Simulation summary

formula  symmetry  case  method  remark  result  expt.
intermetallic MnRhIr  #123  -  DFT (r2SCAN)  the magnetic order is undecided  magnetization M 0.2 μB/atom  -
Cu2Mg4TiO8  I4/mmm  -  r2SCAN+rVV10  -  current spin polarization along the optimal direction 0.0 %; largest altermagnetic splitting between spin-up and spin-down bands 0.00 eV; average altermagnetic (AM) splitting of opposite-spin bands 0.000 eV  -
cesium calcium chromium bromide (Cs4CaCr3Br12)  #204  -  DFT (r2SCAN)  -  calculated density 4.32 g/cm^3; energy above the convex hull of competing phases 13 meV atom⁻¹; energy of cohesion 3.22 eV per atom  -
potassium gold aluminum arsenide (K2AuAlAs2)  #51  -  DFT (r2SCAN)  -  E_f -0.5 eV per atom  -
manganese iridium selenide (MnIr2Se4)  #227  -  r2SCAN+rVV10  -  volume per atom 21 Å³ per atom  -
copper niobium oxide (CuNbO3)  #12  treated as non-magnetic  DFT (r2SCAN)  -  E_f -2.1 eV per atom  -
copper vanadium telluride (Cu3VTe4)  #215  -  DFT-PBE  -  volume per atom 26 Å³ per atom  -
lithium fluoride (LiF)  #225  -  DFT-PBEsol  -  bulk modulus 73 GPa  bulk modulus 69.8 GPa (rocksalt, low-temperature limit)
B2 ScCd  Pm-3m  -  DFT-PBEsol  -  elastic modulus C44 63.76 GPa; Poisson's ratio νH in the Hill approximation 0.294; polycrystalline longitudinal sound velocity 4.508 km s⁻¹; shear sound speed (polycrystalline) 2.435 km s⁻¹; Debye temperature ΘD from the average sound velocity 292.5 K  -
mercury hafnium chloride (Hg2HfCl6)  #2  -  HSE06+D3  -  calculated Eg (direct) 3.88 eV; calculated density 5.53 g/cm^3  -
LiMg2AlTe4  I-4  -  r2SCAN+rVV10  -  magnetization M 0.0 μB/atom  -
ilmenite-type TiMgO3  -  Sb_Ti defect, substitution level 1/8  SCAN  -  net μ_spin per cell 1 μ_B; largest local magnetic moment (spin contribution) 0.218 μ_B  -
intermetallic TiGa3  #123  -  DFT-PBEsol  -  density of states within about 0.2 eV of the Fermi energy 0.653 states/eV per atom; average Fermi velocity 4.583 10⁵ m/s; free-carrier plasma energy averaged over all directions 5.299 eV; in-plane Drude plasma frequency 5.445 eV; c-axis Drude plasma frequency 4.993 eV; (ρλ)_avg over directions 10.03 10⁻¹⁶ Ω m²  -
RaTeI  #100  -  DFT (r2SCAN)  -  magnetization M 0.0 μB/atom  -
Ra2ZnN2  I4/mmm  -  r2SCAN+rVV10  -  shear modulus μ 22 GPa; elastic modulus 59 GPa  -
MgSrSbAs  #129  -  r2SCAN, for the best-conducting or the mean polarisation  above a zero of ε1 at 2.04 eV that is too damped to count  lowest plasmon energy (best-conducting or mean polarization) 13.34 eV  -
Mg5Li2B4N8  #23  -  DFT (r2SCAN)  -  magnetization M 0.0 μB/atom  -
AlB2P2As  #119  ε_[001] = +0.5%, uniaxial  r2SCAN+D4  -  volume per atom 15 Å³ per atom  -
Hf2TiVO8  Cm  -  CHGNet 0.3.0+D3(BJ) (machine-learned potential)  -  volume per atom 13 Å³ per atom  -
CsIr2Bi2  I4/mmm  wavelength: 560, thickness: 10  DFT (r2SCAN)  -  red–green coordinate a* -4; CIE b* 6; chroma √(a*² + b*²) 7; fraction of incident solar radiation absorbed by a flat surface 62 %; visible light transmittance of a film 10 nm thick 34 %; hyperbolic window width ΔE 0.00 eV  -
indium aluminum oxide (InAlO3)  #160  -  PET-OMAD-S+D3(BJ) (machine-learned potential)  -  lowest zone-center optical phonon frequency (negative if imaginary) 183.4 cm⁻¹; orientation-averaged phonon thermal conductivity at room temperature 30.23 W m-1 K-1; κph(300 K) perpendicular to the c axis 32.40 W m-1 K-1; lattice thermal conductivity in the c direction at room temperature 25.90 W m-1 K-1; lattice thermal conductivity (κxx + κyy + κzz)/3 at room temperature with one isotope per element 30.29 W m-1 K-1  -
ThBiOF5  #11  -  DFT (r2SCAN)  -  calculated VBM–CBM gap 4.3 eV  -
Pm4Sr2H2O7  #12  -  DFT (r2SCAN)  -  calculated density 6.10 g/cm^3; energy above the convex hull of competing phases 84 meV atom⁻¹  -
titanium tin sulfide (TiSnS4)  #82  -  PET-OMAD-S (machine-learned potential)  without LO-TO splitting  top zone-centre optical mode 418 cm⁻¹  -
lanthanum iridium boride (La2Ir8B7)  #1  -  DFT-PBE  -  magnetization M 0.0 μB/atom  -
cadmium thiogallate (Ga2CdS4)  -  at p = 6 GPa  DFT-PBEsol  without LO-TO splitting  top zone-centre optical mode 402 cm⁻¹  Ga2CdS4 (I-4) at ambient pressure: highest zone-centre phonon 363 cm⁻¹ (single crystal, room-temperature Raman)
thallium bismuth selenide (TlBiSe2)  #166  -  hybrid DFT (HSE06)  -  magnetization M 0.0 μB/atom  -
KAgTe2  P4/mbm  -  r2SCAN+rVV10  -  E_f -0.5 eV per atom  -
MnCu3Ge2  P4mm  -  r2SCAN+rVV10  -  magnetization M 0.6 μB/atom  -
palladium silver gold hydride (Pd2AgAuH2)  #65  -  DFT (r2SCAN)  -  magnetization M 0.0 μB/atom  -
intermetallic Hf3Zr3TcBi2  #189  -  DFT (r2SCAN)  -  volume per atom 22 Å³ per atom  -
intermetallic RuIrAgCu  #156  -  revPBE  -  calculated VBM–CBM gap 0.0 eV  -